Simulation summary

Within r²SCAN + SOC, holes in Ge4TeSe3 [R3m, no. 160] (remark: The undoped crystal's own electrons and holes change the coefficient by 10 μV/K or more up to 10¹⁸ per cm³ at 300 K, up to 10¹⁹ at 600 K and up to 10²⁰ at 900 K, and the second set's often at heavier doping and lower temperature too. Those values hang on the gap, and on giving electrons and holes the same relaxation time. r2SCAN usually makes a gap too narrow. HSE06 gives these bands a gap of 0.21 eV) is found to have a thermopower at 300 K for a doping level of 1e+18 cm⁻³ of 177 μV K⁻¹, a thermopower at 300 K for a doping level of 1e+19 cm⁻³ of 221 μV K⁻¹, a thermopower at 300 K for a doping level of 1e+20 cm⁻³ of 110 μV K⁻¹ and a thermopower at 300 K for a doping level of 1e+21 cm⁻³ of 39 μV K⁻¹.
Within r²SCAN+rVV10, HfTeSe4 [P2/m, no. 10] is found to have a volume of 26.8 Å^3/atom.
AgIrS2 [P2/c] was studied in r2SCAN, where its average QTAIM atomic volume of Ag equals 23.2 Å³, its average QTAIM atomic volume of Ir equals 15.6 Å³ and its average QTAIM atomic volume of S equals 18.6 Å³.
Within r2SCAN, AuIn3O6 [P-1, no. 2] is found to have a root-mean-square displacement of oxygen atoms along a at 298 K of 0.080 angstrom, a root mean square displacement (RMSD) of O along the crystallographic b axis at 298 K of 0.074 angstrom and an O c-axis RMS displacement at 298 K of 0.080 angstrom.
Na interstitial migration in rock-salt MgO (q=+1) was studied in r2SCAN (remark: this method missed its lab check), where its migration energy barrier for 3D percolation equals 0.34 eV.
Within PBEsol, NbWV2Si4 [Pmm2, no. 25] is found to have a bulk modulus B0 of 191 GPa.
V3AlN [Cmcm, no. 63] was studied in PBEsol, where its volume equals 11.8 Å^3/atom.
Within r²SCAN+rVV10, Ta4OTe9I4 [C2/c, no. 15] is found to have an effective electron mass at 2° to the a direction of 1.8 mₑ, an electron effective mass along [010] of 2.0 mₑ and an electron effective mass along a direction 2° from the reciprocal axis c* of 22 mₑ.
Be4TeO7 [F-43m, no. 216] was studied in r2SCAN (remark: signs depend on the cell's orientation), where its e14 coefficient equals 0.00 C/m².
Within r²SCAN0, Co3O4 [Fd-3m, no. 227] is found to have a bulk modulus B0 of 219 GPa. Experimentally, it has a bulk modulus of 190 GPa.
Te_As in orthorhombic SiAs2 (Wyckoff position 4h (0.1, 0.61, 0.5)) was studied in r²SCAN+rVV10 with HSE06 band edges (remark: further charges may be stable), where its ZPL energy for hole capture by the 0 charge state equals 1.02 eV, its relaxation energy for hole capture in charge state 0 equals 0.30 eV, its average vibrational quantum for hole capture by a center of charge 0 equals 21 meV, its lower-bound Huang-Rhys factor for capture of a hole by the defect with charge 0 equals 14.1, its classical energy barrier for hole capture by multiphonon emission at charge 0 equals 0.44 eV and its PL band maximum ħω_max for radiative capture of a VBM hole in charge state 0 equals 0.72 eV.
Within r2SCAN, ZrNi2Si2 [P4/nmm, no. 129] is found to have a 400–700 nm absorption cross section per volume of a sphere in water in the small-particle limit of 12 μm²/μm³ and a 700–1350 nm absorption cross section per volume of a sphere in water in the small-particle limit of 6.5 μm²/μm³.
chalcopyrite CuGaS2 was studied in revPBE, where its elastic modulus C33 equals 99.0 GPa, its elastic modulus C44 equals 47.8 GPa and its elastic modulus C66 equals 48.1 GPa.
InF3(01-12) (R-3c) on top of Mg3Nb6O11(0001) (P-3m1) was studied in r²SCAN+rVV10 with HSE06 band edges, where its VBO (InF3 relative to Mg3Nb6O11) equals -5.95 eV and its CBO (InF3 relative to Mg3Nb6O11) equals -0.69 eV.
AgAuTe2S2 [P2/c, no. 13] was studied in r²SCAN+rVV10, where its elastic stiffness C46 equals -6.5 GPa.
Within PET-MAD-S 1.6+D3(BJ) (machine-learned potential), AlGaN2 [P3m1, no. 156] (P3m1 ordering, 38% unlike pairs) is found to have a volume of 10.8 Å^3/atom.